r2SCAN shifted to the HSE06 gap gives Rb$_2$IrF$_6$ [P$\bar{3}$m1] a computed energy difference ΔE (absorption onset minus band gap) of 0.08 eV, a direct absorption edge (α = 10 μm⁻¹) of 5.63 eV, an optical absorption coefficient for vertical transitions at a wavelength of 589 nm of 0.00 per μm and a maximum theoretical PV efficiency for a 0.5-micrometer-thick absorber (direct absorption only) of 4.8 %.
r2SCAN+U gives BiCr$_2$GeO$_8$ [Cmmm] an Im ε$_{inter}$ at ħω = 3 eV of 2.7 and an Im ε$_{inter}$ at ħω = 5 eV of 4.1.
r2SCAN+U gives AcCoF$_6$ [C2/m] a VB1–VB2 splitting in the spin channel of the VBM of 0.00 eV.
DFT-PBEsol predicts that CoMoN$_2$ [P6$_3$mc] (remark: without LO-TO splitting) has a highest-frequency Γ mode without LO–TO splitting of 800 1/cm.
r2SCAN+U gives MnO(SeO$_4$) [C2/c] a second-order elastic constant C$_{46}$ of 7.5 GPa.
DFT (r2SCAN) predicts that Mg$_4$Rh$_5$Ir [P4/mmm] has a computed band gap E$_g$ of 0.00 eV.
DFT (r2SCAN) gives Ba$_3$RhSe$_5$ [P6$_3$/mcm] (remark: the magnetic order is undecided) a total magnetic moment per atom of 0.10 Bohr magnetons per atom.
r2SCAN+rVV10 predicts that Fr$_3$PaTe$_4$ [Cmmm] has an avg. Bader vol. (Fr) of 47.6 Å³, an avg. Bader vol. (Pa) of 23.2 Å³ and an avg. Bader vol. (Te) of 53.2 Å³.
DFT (r2SCAN) gives the (110) surface of Ag4CuZn5 [P4/mmm] (8.4 Å film) a surface energy per unit area of 1.07 J/m^2.
hybrid DFT (HSE06) predicts that a (001) slab of LaScO$_3$ [P2$_1$/m] (19.2 Å thick film) has a computed E$_g$^dir of 4.834 eV. Measurements on bulk LaScO3 (Pnma) find a band gap of 6.0 eV (onset of optical conductivity).
DFT (r2SCAN) predicts that Mg$_8$Ga$_3$Sn$_3$ [P$\bar{1}$] has a nearest-neighbour Mg–Ga distance of 2.91 angstrom and a nearest-neighbour Mg–Sn distance of 3.02 angstrom.
DFT (r2SCAN) predicts that Ti$_4$ZnInO$_2$ [P$\bar{6}$m2] has an absorption cross section per unit volume of a small sphere in water from 400 to 700 nm of 18 μm²/μm³ and an absorption cross section per unit volume of a small sphere in water from 700 to 1350 nm of 4.7 μm²/μm³.
DFT (r2SCAN) gives Sc2GaSn [P21/m] a shear modulus μ of 47.8 GPa, a modulus of elasticity in tension of 120 GPa, a Poisson's coefficient ν of 0.25, a D$_{calc}$ of 5.30 g/cm3, a bulk modulus (K) of 79.6 GPa and a Ranganathan–Ostoja-Starzewski anisotropy index of 0.76.
DFT (r2SCAN) predicts that Ca$_2$Rh [Pnma] has a computed band gap E$_g$ of 0.00 eV.
SevenNet-0 (machine-learned potential) gives Sr$_2$ZnO$_3$ [Immm] an atomic volume of 15.0 Å3/atom.
r2SCAN+rVV10 with HSE06 band edges gives the TbHg (100) [Pm$\bar{3}$m]/PbTiO$_3$ (100) [Pm$\bar{3}$m] interface (remark: this method failed a lab check: a barrier's change between two metals on one substrate; 4f levels left out) an n-type SBH of -0.0724 eV and a p-type SBH of 2.78 eV.
DFT (r2SCAN) gives Zr$_2$CH$_2$ [P$\bar{3}$m1] a total magnetic moment per atom of 0.00 Bohr magnetons per atom.
DFT (r2SCAN) gives MoRh6Ga [P4/mmm] a shortest Rh–Rh bond length of 2.67 angstrom, a nearest-neighbour Mo–Rh distance of 2.68 angstrom and a nearest-neighbour Rh–Ga distance of 2.70 angstrom.
DFT-PBEsol predicts that a (0001) slab of Ca$_4$Zn$_2$Al [R$\bar{3}$m] (8.4 Å thick film) has a density of states within about 0.2 eV of the Fermi energy of 0.616 states/eV per atom.
DFT (r2SCAN) gives VNiIrGa [I$\bar{4}$m2] a magnetic moment at the V site of 0.62 Bohr magnetons and a magnetic moment at the Ni site of 0.37 Bohr magnetons.
r2SCAN+rVV10 gives a (102) slab of AgHg$_2$InTe$_4$ [I$\bar{4}$2m] a surface energy per unit area of 0.34 J/m^2.
DFT (r2SCAN) predicts that V$_3$W$_3$Al [P$\bar{1}$] has a heat of formation of -0.07 eV per atom.
DFT (r2SCAN) predicts that BiCuOSe [P4/nmm] has a heat of formation of -0.72 eV per atom.
r2SCAN+U gives Zn2Fe3CrO8 [R-3m] a bulk modulus B$_0$ of 188 GPa.